formula	symmetry	theory	cell volume per atom [Å^3/atom]	measured
rhombohedral Ca4Hg3Fe2O10	R-3m	PBEsol	15.0	-
orthorhombic V4AlGeC2	Pmma	r2SCAN	11.7	-
CuFe(CO3)2	R-3	r2SCAN	9.4	-
tetragonal Sr2NiCoO6	I4/mmm	r2SCAN+U	11.2	-
orthorhombic La4BiO4I	Cmmm	r2SCAN+rVV10	22.7	-
cubic HfAu2Al	Fm-3m	PET-OMAD-S (machine-learned potential)	17.5	-
tetragonal GdMnO4	I41/a	PBE	12.3	-
monoclinic NaInS2	C2/m	PBEsol	20.7	NaInS2 (R-3m): volume = 20.76 Å³/atom (diffraction)